chalcopyrite ZnSnAs2 (I-42d): theory against experiment

Young's modulus
- expt.: 97.7 GPa
- expt.: 98 GPa
- calculated, HSE06: 89.2 GPa
- calculated, SevenNet-l3i5 (machine-learned potential): 47.99 GPa
- calculated, PBEsol: 81.67 GPa
- calculated, r2SCAN: 90 GPa
- calculated, PBE0: 90.7 GPa
- calculated, RPBE: 73 GPa
- calculated, PET-MAD-S 1.6 (machine-learned potential): 82.44 GPa
- calculated, LDA: 83.24 GPa
- calculated, r2SCANh: 93 GPa
- calculated, BLYP: 70.1 GPa
- calculated, LAK: 88.9 GPa
- calculated, PBE: 76.9 GPa
- calculated, HSE06+D3: 93.5 GPa
- calculated, r2SCAN+D3: 91.5 GPa

Lattice constant c
- expt.: 11.703 Å (experimental value quoted from earlier work)
- expt.: 11.705 Å (tetragonal)
- calculated, r2SCANh: 11.74 Å
- calculated, MS2: 11.77 Å
- calculated, HSEsol: 11.67 Å
- calculated, optB86b-vdW: 11.82 Å
- calculated, PBE0: 11.77 Å
- calculated, rev-vdW-DF2: 11.86 Å
- calculated, r2SCAN: 11.77 Å
- calculated, OFR2: 11.7 Å
- calculated, PBE: 11.92 Å
- calculated, PBEsol: 11.75 Å
- calculated, RPBE: 12.04 Å
- calculated, LAK: 11.98 Å
- calculated, HSE06: 11.78 Å
- calculated, LDA: 11.62 Å

Static dielectric constant
- expt.: 15.6 (300 K)
- calculated, r2SCAN+rVV10: 15.7
- calculated, HSE06+D3: 13.5
- calculated, r2SCAN: 15.7

Melting point
- expt.: 775 °C, or 1048 K (incongruent)
- expt.: 1050 K
- expt.: 1051 K
- expt.: 773 °C, or 1046 K (chalcopyrite)
- calculated, PBEsol: 758.1 K

Electronic dielectric constant
- expt.: 13 (in the basal plane)
- calculated, r2SCAN+rVV10 shifted to the HSE06 gap: 12.4
- calculated, r2SCAN+rVV10 with independent particles and G0W0's gap, on the r2SCAN+rVV10 structure: 12.7
- calculated, r2SCAN+rVV10 with independent particles and HSE06's gap: 12.41
- calculated, r2SCAN+rVV10 with independent particles and HSE06's gap, on the r2SCAN+rVV10 structure: 12.4
- calculated, HSE06+D3: 11.6
- calculated, r2SCAN with independent particles and r2SCAN's gap: 14.34
- calculated, r2SCAN: 13.7
- calculated, r2SCAN+rVV10 with independent particles and r2SCAN+rVV10's gap, on the r2SCAN+rVV10 structure: 14.1

Transverse speed of sound
- expt.: 2.49 km/s
- calculated, PBEsol: 2.405 km/s
- calculated, AM05: 2.45 km/s
- calculated, r2SCAN+rVV10: 2.53 km/s
- calculated, PBE: 2.405 km/s
- calculated, r2SCAN: 2.55 km/s
- calculated, r2SCAN+D4: 2.55 km/s
- calculated, LAK: 2.63 km/s
- calculated, LDA: 2.415 km/s
- calculated, SOGGA11: 2.138 km/s
- calculated, SCAN: 2.54 km/s
- calculated, revPBE: 2.4 km/s
- calculated, revPBE+D3: 2.38 km/s
- calculated, rVV10: 2.35 km/s
- calculated, optB86b-vdW: 2.39 km/s

Density
- expt.: 5.534 g/cm³ (chalcopyrite, X-ray)
- calculated, r2SCAN: 5.48 g/cm³
- calculated, PBE: 5.28 g/cm³
- calculated, r2SCAN+rVV10: 5.55 g/cm³
- calculated, HSEsol: 5.6 g/cm³
- calculated, PBEsol: 5.526 g/cm³
- calculated, HSE06: 5.44 g/cm³
- calculated, rev-vdW-DF2: 5.38 g/cm³
- calculated, r2SCANh: 5.51 g/cm³
- calculated, HSE06+D3: 5.68 g/cm³

Pressure slope of the gap
- expt.: 82 meV/GPa (absorption)
- calculated, r2SCAN+rVV10: 76.5 meV/GPa

Entropy at 300 K
- expt.: 163.7 J/(mol K) (standard entropy)
- calculated, PBEsol: 147.4 J/(K mol ZnSnAs2)
- calculated, PET-OMAD-S (machine-learned potential): 148.6 J/(K mol ZnSnAs2)

Formation energy
- expt.: -58.6 kJ/mol, or -0.152 eV/atom (formation enthalpy)
- calculated, PBE: -0.191 eV/atom
- calculated, PBEsol: -0.149 eV/atom
- calculated, LDA: -0.146 eV/atom
- calculated, r2SCAN+rVV10: -0.249 eV/atom
- calculated, r2SCAN, corrected for spin-orbit coupling: -0.26 eV/atom
- calculated, r2SCAN+rVV10, corrected for spin-orbit coupling: -0.247 eV/atom
- calculated, rev-vdW-DF2: -0.159 eV/atom
- calculated, HSE06: -0.269 eV/atom
- calculated, vdW-DF-cx: -0.139 eV/atom
- calculated, BEEF-vdW: -0.194 eV/atom
- calculated, vdW-DF3-opt2: -0.17 eV/atom
- calculated, rVV10: -0.173 eV/atom
- calculated, PBE0: -0.259 eV/atom
- calculated, SevenNet-l3i5 (machine-learned potential): -0.195 eV/atom